Computed values

* HfPd₃(0001) (#166), 4.6 Å thick film: HSE06 calculated band gap 0.0 eV
* MgPdGa (#14): HISS calculated band gap 0.0 eV
* cubic inverse perovskite Ca₃GeO: r2SCAN calculated band gap 0.2 eV; vs expt.: Ca3GeO (Imma): band gap 0.8 eV (powder, diffuse reflectance)
* Cs₃Cu₂HgCl₉ (#164): HSE06 calculated band gap 0.5 eV
* Sr₃Bi₂O (#63): r2SCAN+rVV10 calculated band gap 0.0 eV
* monoclinic copper germanium sulfide (#9): r2SCAN0 calculated band gap 2.4 eV; vs expt.: band gap 1.65 eV (powder, 295 K, quantum-efficiency edge)
* C2Cl16Si6 (P-1), at 4.5 GPa: revPBE0 calculated band gap 6.6 eV
* CoSb2Se4 (C2/m): HSE06 calculated band gap 1.3 eV
* Nb6RuIr (Pm-3): HSE06 calculated band gap 0.0 eV
* La₄AuGa (#11): r2SCAN calculated band gap 0.0 eV
* Rb2KAl3F12 (R-3m): HSE06 calculated band gap 9.2 eV
* RbNaTlSe₂ (#12): HSE06 calculated band gap 0.0 eV